Calculated properties

Crystal; Symmetry; Case; Method; Remark; Result; experiment
cubic HfO2 (110) (distorted by relaxation) deposited on TiC (100); -; -; r2SCAN+rVV10; this method missed its lab check; out-of-plane high-frequency dielectric constant of the film 4.93; -
α-Li3V2(PO4)3; -; -; r2SCAN+U; -; V/N 11.2 Å3/atom; volume 11.12 Å³/atom (diffraction)
GdPdZn; Pnma; (112) surface; r2SCAN; -; E_surf 1.23 J m-2; -
rubidium mercury plutonium chloride Rb2HgPuCl6; P-1; -; r2SCAN+rVV10; -; E_f -1.99 eV per atom; -
stannite-type CuZn2InS4; -; sulfur-site nitrogen; r2SCAN with HSE06 band edges; further charges may be stable; "ZPL energy for electron capture by the 0 charge state 1.45 eV; Franck–Condon relaxation energy on electron trapping by the 0 charge state 0.19 eV; ⟨ħω⟩ (e⁻ capture, initial q = 0) 33 meV; S (Huang–Rhys, lower bound) for e⁻ capture at q = 0 5.7; classical activation energy for non-radiative electron capture by a centre of charge 0 2.12 eV; PL band maximum ħω_max for radiative capture of a CBM electron in charge state 0 1.27 eV"; -
AgInSeS; Cc; hydrogen interstitial, under the most favorable growth conditions for the defect; r2SCAN+rVV10 with HSE06 band edges; -; "charge-state +1 formation energy (E_F at the VB maximum) 0.52 eV; charge-state 0 formation energy (E_F at the VB maximum) 1.72 eV; charge-state -1 formation energy (E_F at the VB maximum) 3.16 eV"; -
Zr4AlC2S; P-6m2; -; r2SCAN; -; "electric field gradient V_zz at S 2.92 ×10²¹ V/m²; sulfur electric field gradient (EFG) asymmetry parameter 0.00; absolute value of eQV_zz/h at the sulfur nucleus 4.90 MHz; highest-frequency S NQR line 2.45 MHz"; -
NbHf2Se2Te4; P3m1; lattice fixed to that of NbMo2Se2Te4; HSE06; -; theoretical bandgap 0.00 eV; -
NaRhS2; P-3m1; -; PBEsol; without LO-TO splitting; highest-frequency Γ mode without LO–TO splitting 327 1/cm; -
Fe-Ni-Rh compound Fe3Ni3Rh2; Pmmm; -; r2SCAN + SOC; -; orbital moment per Rh atom (M ∥ c) 0.040 Bohr magnetons; -
MgGeN2 (magnesium germanium nitride); I-42d; nitrogen-site oxygen; r2SCAN with HSE06 band edges; further charges may be stable; "no. of unpaired electrons for defect charge +1 0.00; no. of unpaired electrons for defect charge 0 1"; -
TaCr2Pt8; Immm; -; r2SCAN; -; "total DOS at the Fermi energy calculated with SOC 0.47 per eV per atom; binding energy per atom relative to free atoms (SOC included) 5.47 eV per atom"; -